Calculations on tetragonal SnAuCu<sub>2</sub>Se<sub>4</sub> (I-42m, #121) with r2SCAN yield a wavelength of the reflectance dip of 560 nm and a reflectivity at the bottom of the spectral dip of 21 %. Calculations on triclinic BiAgP<sub>2</sub>S<sub>6</sub> (P-1, #2) with LDA yield a length of lattice vector a of 6.265 Å, a cell length b of 7.043 Å, a cell length c of 9.447 Å, a unit cell angle ∠(b, c) of 92.23 °, a unit-cell angle β of 91.32 ° and a lattice angle γ of 96.12 °. Experiment gives it a = 6.383, b = 7.144, c = 9.537 Å (single crystal, 298 K, single-crystal X-ray diffraction, on the paper's own axes). Calculations on MgP2O6 (C2/c) with r2SCAN yield a static k value of 5.4. With r2SCAN, we obtain for orthorhombic CuMg<sub>3</sub> (Pnma, #62) a DOS at E<sub>F</sub> of 0.34 per eV per atom.